DFT results

CoZr2 (Immm, No. 71) by r²SCAN => E_above_hull 75 meV/atom, atomisation energy per atom 5.51 eV/atom, density of states at the Fermi energy 0.98 per eV per atom, γ_bare 6.93 mJ/(mol K²), theoretical density 7.07 g/cc; vs experiment: CoZr2 (I4/mcm): Sommerfeld coefficient = 27.99 mJ/(mol K²) (at a low temperature, by calorimetry)
WNbZr2N4 (C2/m, No. 12) by PBEsol+DMFT => electronic specific-heat coefficient γ 6.032 mJ/(mol K²)